Simulation summary

Q: What does r²SCAN+U give for AlCrV2O6 (R3)?
A: The density is 4.78 g/cm^3.

Task: estimate the r²SCAN+U result for LiV2Br6 (P312, No. 149).
Answer: density 4.46 g/cm^3 and decomposition energy ΔEd (compound minus competing phases) 83 meV/atom

Q: What does PBEsol with the coupling to phonons give for LiCuAs (F-43m, No. 216)?
A: The Sommerfeld coefficient is 4.43 mJ/(mol K²).

Measurements on GaP (F-43m) find an electron mass of 0.334 m_e (n-type, cyclotron mass, B along [110], pulsed-field cyclotron resonance).
Task: estimate the DFT (PBEsol) result for zinc-blende GaP (F-43m) (at 1.5 GPa).
Answer: electron band mass 0.30 m₀

Q: What does r2SCAN meta-GGA give for CaHgZrF6 (F-43m)?
A: The density is 4.51 g/cm^3 and the E_coh per atom is 5.07 eV/atom.

Task: estimate the r²SCAN+rVV10 result for CdPbPo2 (P-421m, No. 113).
Answer: magnetic moment 0.00 μB/atom

Task: estimate the r²SCAN+D4 result for LiHfON (Pmmn).
Answer: density 8.43 g/cm^3

Task: estimate the r2SCAN meta-GGA result for TiMoSn (Cmcm).
Answer: atomic volume 17.6 Å³/atom

Q: What does r2SCAN meta-GGA give for SrMnIrO6 (P312, No. 149)?
A: The magnetic moment is 0.00 μB/atom.

Q: What does PBE+D4 give for magnesite (MgCO3) (R-3c) (+1% biaxial strain in the (0001) plane)?
A: The direction-averaged hole mass mh (harmonic mean) is 3.129 m₀, the ΔE vs. the undeformed cell is 1.634 meV/atom and the avg. in-plane stress (+ = tension) is 2.626 GPa.

Task: estimate the r2SCAN meta-GGA result for AgInS2 (Pna21).
Answer: electron band mass 0.15 m₀

In the lab, Al0.5Ga1.5O3 (alloy, monoclinic beta, C2/m) shows a band gap of 5.15 eV (film, XPS energy loss onset).
Q: What does DFT (PBE) give for Ga3AlO6 (Cm, No. 8) ((001) in-plane biaxial strain of +1.5%)?
A: The calculated E_gap is 2.55 eV.